Simulation summary

We ran r²SCAN+D4 on GdCl2 [R3m] (remark: the magnetic order is undecided) and found that its highest magnetic moment on any atom is 7.30 μ_B, its volume magnetization μ_0M is 1.17 T and its energy by which FM order is favored over the best competing order is 0.0 meV per magnetic atom.
When MnCsCl4 [P4/mmm] is calculated with r²SCAN+U, the highest magnetic moment on any atom is 3.88 μ_B, the volume magnetization μ_0M is 0.26 T, the abs(P(E_F)) is 100 % and the energy by which FM order is favored over the best competing order is 6 meV per magnetic atom.
We ran r²SCAN+rVV10 on EuTe [P63/mmc] and found that its highest magnetic moment on any atom is 6.91 μ_B, its volume magnetization μ_0M is 1.16 T, its abs(P(E_F)) is 100 % and its energy by which FM order is favored over the best competing order is 10 meV per magnetic atom. Measurements on EuTe (NaCl type, Fm-3m) find an ordered moment of 6.94 μB (for Eu, extrapolated to 0 K).
When CrNa2F4 [P2_1/c] is calculated with r²SCAN+rVV10, the highest magnetic moment on any atom is 3.06 μ_B, the volume magnetization μ_0M is 0.54 T and the energy by which FM order is favored over the best competing order is 1 meV per magnetic atom.
We ran r²SCAN+rVV10 on CoH3AsO6 [P2_1] (remark: the magnetic order is undecided) and found that its highest magnetic moment on any atom is 0.65 μ_B, its volume magnetization μ_0M is 0.00 T and its energy by which FM order is favored over the best competing order is 0.0 meV per magnetic atom.
When Cr2Ta4O13 [C2/m] is calculated with PBE, the highest magnetic moment on any atom is 2.32 μ_B, the volume magnetization μ_0M is 0.24 T and the energy by which FM order is favored over the best competing order is 0.0 meV per magnetic atom.
When BiEuS2F [P4/nmm] is calculated with r2SCAN, the highest magnetic moment on any atom is 6.58 μ_B, the volume magnetization μ_0M is 0.71 T, the abs(P(E_F)) is 82 % and the energy by which FM order is favored over the best competing order is 0.0 meV per magnetic atom.
When MnPb4O5 [Cmcm] is calculated with r²SCAN+U, the highest magnetic moment on any atom is 4.07 μ_B, the volume magnetization μ_0M is 0.00 T and the energy by which FM order is favored over the best competing order is -9 meV per magnetic atom.
When Ba2CrB2O6 [C2/m] is calculated with r²SCAN+U+rVV10, the highest magnetic moment on any atom is 3.05 μ_B, the volume magnetization μ_0M is 0.00 T and the energy by which FM order is favored over the best competing order is -3 meV per magnetic atom.
When SnAu2Mn2Sb [P-4m2] is calculated with r2SCAN, the highest magnetic moment on any atom is 4.35 μ_B, the volume magnetization μ_0M is 0.81 T, the abs(P(E_F)) is 61 % and the energy by which FM order is favored over the best competing order is 85 meV per magnetic atom.
When VSe4 [C2/c] is calculated with r²SCAN+rVV10, the highest magnetic moment on any atom is 1.33 μ_B and the volume magnetization μ_0M is 0.09 T.
We ran r²SCAN+U on alpha-PbO2-type MnF2 and found that its highest magnetic moment on any atom is 4.23 μ_B and its energy by which FM order is favored over the best competing order is -18.4 meV per magnetic atom. In the lab, MnF2 (rutile, P42/mnm) shows an ordered moment of 5.04 μB (single crystal, for Mn, high-energy nonresonant magnetic x-ray diffraction).
When Mn2KSbSe [Cmcm] is calculated with r²SCAN+rVV10, the highest magnetic moment on any atom is 4.07 μ_B, the volume magnetization μ_0M is 0.00 T and the energy by which FM order is favored over the best competing order is -393 meV per magnetic atom.
When Mn2NaSbSe [I4mm] is calculated with r2SCAN, the highest magnetic moment on any atom is 4.05 μ_B, the volume magnetization μ_0M is 0.00 T and the energy by which FM order is favored over the best competing order is -390 meV per magnetic atom.
When Ca2NiWO6 [P21/c] is calculated with r²SCAN+U, the highest magnetic moment on any atom is 1.71 μ_B, the volume magnetization μ_0M is 0.00 T and the energy by which FM order is favored over the best competing order is -10.2 meV per magnetic atom. In experiments on Ca2NiWO6 (P21/c), the ordered moment is 1.94 μB (for Ni, at 10 K, by neutron diffraction, on a powder).
We ran r2SCAN on Cs2CrMoS4 [C2] and found that its highest magnetic moment on any atom is 3.15 μ_B, its volume magnetization μ_0M is 0.00 T and its energy by which FM order is favored over the best competing order is -2 meV per magnetic atom.
We ran r2SCAN on VMoN2 [P63/mmc] and found that its highest magnetic moment on any atom is 1.23 μ_B, its volume magnetization μ_0M is 0.00 T, its abs(P(E_F)) is 0.0 % and its energy by which FM order is favored over the best competing order is -107 meV per magnetic atom.
When Ba2CaGa [Cmmm] is calculated with r2SCAN, the highest magnetic moment on any atom is 0.07 μ_B, the volume magnetization μ_0M is 0.03 T and the abs(P(E_F)) is 5 %.
When Yb3TlC [Pm-3m] is calculated with r2SCAN, the highest magnetic moment on any atom is 0.41 μ_B, the volume magnetization μ_0M is 0.21 T, the abs(P(E_F)) is 72 % and the energy by which FM order is favored over the best competing order is 8 meV per magnetic atom.
We ran r2SCAN on LaAcNi2O6 [R32] and found that its highest magnetic moment on any atom is 1.00 μ_B, its volume magnetization μ_0M is 0.20 T, its abs(P(E_F)) is 100 % and its energy by which FM order is favored over the best competing order is 38 meV per magnetic atom.
We ran r²SCAN+rVV10 on CrYI [P-3m1] and found that its highest magnetic moment on any atom is 2.97 μ_B, its volume magnetization μ_0M is 0.00 T, its abs(P(E_F)) is 0.0 % and its energy by which FM order is favored over the best competing order is -613.3 meV per magnetic atom.
We ran r2SCAN on MnCuBaS3 [Cmcm] and found that its highest magnetic moment on any atom is 4.01 μ_B, its volume magnetization μ_0M is 0.38 T, its abs(P(E_F)) is 97 % and its energy by which FM order is favored over the best competing order is 15.1 meV per magnetic atom.
When InZrF6 [Fm-3m] is calculated with r2SCAN, the highest magnetic moment on any atom is 0.23 μ_B, the volume magnetization μ_0M is 0.00 T and the energy by which FM order is favored over the best competing order is -24 meV per magnetic atom.
When Li16Mn6SeO23 [Cm] is calculated with r²SCAN+U (remark: the magnetic order is undecided), the highest magnetic moment on any atom is 2.62 μ_B and the volume magnetization μ_0M is 0.51 T.